Simulation summary

Ga5InLa12 (Immm, no. 71) by DFT-r2SCAN → plasma frequency 1.21 eV, square root of the mean-square Fermi velocity 1.45 ×10⁵ m/s, ρ0λ product 55.7 ×10⁻¹⁶ Ω m², smallest principal plasma frequency 1.05 eV, largest intraband plasma frequency 1.29 eV, ρ0λ along the best axis 48.8 ×10⁻¹⁶ Ω m²
Bi3AlO6 (Cmc21), (110) surface, ending in O over Bi, O and Al, from the bulk band edges by DFT-HSE06 → surface ionization potential (IP) 6.19 eV
AgScP2O7 (C2) by DFT-r2SCAN → bulk modulus B 133 GPa
Sn2TlKBr6 (R3, no. 146) by r2SCAN+rVV10 → energy above the convex hull 43 meV per atom, atomization energy per atom 2.97 eV/atom, density 4.51 g cm⁻³, SOC-corrected formation energy -1.038 eV/atom
V4Y3LaO16 (C222, no. 21) by DFT-r2SCAN → refractive index for light polarized along the a axis 2.115, refractive index nb (E ∥ b) 1.922, index of refraction for c-polarized light 1.924
PdLa6Te2 (P-62m, no. 189) by r2SCAN+rVV10 → electric field gradient Vzz at Pd 12.3 ×10²¹ V/m², asymmetry parameter η of the Pd EFG tensor 0.06, absolute value of the nuclear quadrupole coupling constant of palladium 196 MHz, highest NQR transition frequency for Pd 58.8 MHz, electric field gradient Vzz at Te -7.19 ×10²¹ V/m², asymmetry parameter η of the Te EFG tensor 0.03
AlPd6Ca2 (Fm-3m, no. 225) by DFT-r2SCAN → r2SCAN electron-phonon resistivity at 300 K in the lowest-resistivity direction 8.71 uOhm cm, resistivity ratio of the least conductive to the most conductive direction at the r2SCAN level 1.00, phonon-limited resistivity at 77 K from the Ziman formula (r2SCAN) 1.76 uOhm cm, temperature coefficient of the phonon-limited resistivity at 300 K in r2SCAN 0.351 % per K, r2SCAN Drude scattering time τ at 300 K 30.7 fs, ħω_p (r²SCAN) 4.28 eV
C15 Co2Ti (Fd-3m, no. 227), T/K = 600 by DFT-r2SCAN → wavenumber below which vibrational modes carry 50% of the heat current 119 cm-1, wavenumber below which vibrational modes carry 90% of the heat current 214 cm-1
chalcopyrite ZnSnP2 (I-42d) by DFT-r2SCAN → lattice dilation term of the bandgap temperature coefficient at 300 K -0.09 meV/K, ΔEg from zero-point lattice expansion -25 meV, implicit (lattice dilation) shift of Eg at 300 K from its static-lattice value -38 meV
Mn6O11F (Cm, no. 8) by r2SCAN+U → electric field gradient Vzz at F -10.8 ×10²¹ V/m², asymmetry parameter η of the F EFG tensor 0.30
Fe4HfSi2 (Pnnm, no. 58) by DFT-r2SCAN → hafnium 5d density of states at the Fermi energy per eV per hafnium atom 0.47, iron 3d density of states at the Fermi energy per eV per iron atom 0.51, silicon 3p density of states at the Fermi energy per eV per silicon atom 0.11
B20 MnSi (P2_13, no. 198), under biaxial strain of +0.75% in the (001) plane by DFT-r2SCAN → cell volume per atom 12.0 Å³ per atom; vs measured: unstrained MnSi (P213): volume 11.82 Å³/atom (diffraction)
thortveitite-type Mn2P2O7 (C2/m) by r2SCAN+U → energy above the convex hull 0.0 meV per atom, density 3.71 g cm⁻³; vs measured: density 3.707 g/cm³
Rh7Mn (Fm-3m, no. 225) by DFT-r2SCAN → mean net atomic charge of Mn from Bader analysis 0.94 e, mean net atomic charge of Rh from Bader analysis -0.13 e
EuSbO4 (P21/c) by DFT-r2SCAN → magnetization M 1.00 Bohr magnetons per atom
SnGa4Sb2Te (I-4, no. 82) by r2SCAN+rVV10 → magnetization M 0.00 Bohr magnetons per atom